Simulation summary

When Ge4SiS6 [#9] is calculated with r²SCAN+rVV10, the modulus of rigidity is 8 GPa and the Young's modulus is 20 GPa.
When Fe3CoAl4 [#139] is calculated with r²SCAN, the modulus of rigidity is 88 GPa and the Young's modulus is 217 GPa.
We ran r²SCAN on V3Si2 [#127] and found that its modulus of rigidity is 130 GPa, its Young's modulus is 315 GPa, its lateral contraction ratio ν is 0.21, its volumetric mass density is 5.32 g/cm³, its bulk modulus is 181 GPa and its elastic anisotropy (universal index) is 0.11.
We ran r²SCAN on CaNb3O6 [#71] and found that its modulus of rigidity is 95 GPa and its Young's modulus is 244 GPa.
We ran r²SCAN+rVV10 on Sr5CaBi4 [#12] and found that its modulus of rigidity is 11.9 GPa, its Young's modulus is 31.2 GPa, its lateral contraction ratio ν is 0.31, its volumetric mass density is 5.50 g/cm³, its bulk modulus is 24.3 GPa and its elastic anisotropy (universal index) is 3.6.
When BiIn2CrO6 [#146] is calculated with r²SCAN+U, the modulus of rigidity is 60.6 GPa, the Young's modulus is 162 GPa, the lateral contraction ratio ν is 0.34, the volumetric mass density is 7.59 g/cm³, the bulk modulus is 163 GPa and the elastic anisotropy (universal index) is 0.22.
When Y6AuSe5 [#12] is calculated with r²SCAN, the modulus of rigidity is 43.8 GPa, the Young's modulus is 109 GPa, the lateral contraction ratio ν is 0.25, the volumetric mass density is 6.35 g/cm³, the bulk modulus is 71.5 GPa and the elastic anisotropy (universal index) is 0.96.
We ran r²SCAN+rVV10 on C2H3InO5 [#122] and found that its modulus of rigidity is 10.1 GPa, its Young's modulus is 28.0 GPa, its lateral contraction ratio ν is 0.38, its volumetric mass density is 3.17 g/cm³, its bulk modulus is 38.9 GPa and its elastic anisotropy (universal index) is 7.7.
When Nb3GaC [Cmcm] is calculated with r²SCAN, the modulus of rigidity is 98.6 GPa, the Young's modulus is 256 GPa, the lateral contraction ratio ν is 0.30, the volumetric mass density is 8.05 g/cm³, the bulk modulus is 207 GPa and the elastic anisotropy (universal index) is 1.1.
We ran r²SCAN on Ag2NiCr3Se8 [R-3m] and found that its modulus of rigidity is 17.2 GPa, its Young's modulus is 47.9 GPa, its lateral contraction ratio ν is 0.39, its volumetric mass density is 5.92 g/cm³, its bulk modulus is 73.5 GPa and its elastic anisotropy (universal index) is 0.16.
We ran r²SCAN on Ba2ZnF6 [P21/c] and found that its modulus of rigidity is 17.4 GPa, its Young's modulus is 45.3 GPa, its lateral contraction ratio ν is 0.30, its volumetric mass density is 4.91 g/cm³, its bulk modulus is 34.7 GPa and its elastic anisotropy (universal index) is 1.3.
We ran r²SCAN+rVV10 on AgMg2GeSe4 [#121] and found that its modulus of rigidity is 8.1 GPa, its Young's modulus is 23.1 GPa, its lateral contraction ratio ν is 0.42, its volumetric mass density is 4.30 g/cm³, its bulk modulus is 48.9 GPa and its elastic anisotropy (universal index) is 0.31.
We ran r²SCAN on HfTi2Si2 [#127] and found that its modulus of rigidity is 106 GPa, its Young's modulus is 257 GPa, its lateral contraction ratio ν is 0.21, its volumetric mass density is 6.85 g/cm³, its bulk modulus is 146 GPa and its elastic anisotropy (universal index) is 0.30.
We ran r²SCAN on SrCu2Zn3 [Cmcm] and found that its modulus of rigidity is 29.8 GPa, its Young's modulus is 78.5 GPa, its lateral contraction ratio ν is 0.32, its volumetric mass density is 6.45 g/cm³, its bulk modulus is 70.4 GPa and its elastic anisotropy (universal index) is 0.51.
We ran r²SCAN on HfCoSn [#189] and found that its modulus of rigidity is 79 GPa and its Young's modulus is 202 GPa.
We ran r²SCAN on alpha-MoB2 [P6/mmm] and found that its modulus of rigidity is 172 GPa, its Young's modulus is 435 GPa, its lateral contraction ratio ν is 0.27, its volumetric mass density is 7.45 g/cm³, its bulk modulus is 312 GPa and its elastic anisotropy (universal index) is 0.56. Experimentally, it has a density of 7.78 g/cm³ (hexagonal, theoretical density) and a bulk modulus of 317 GPa (powder, synchrotron XRD in a diamond anvil cell to 32.1 GPa). Experimentally, MoB2 (phase not stated) has a Young's modulus of 569 GPa.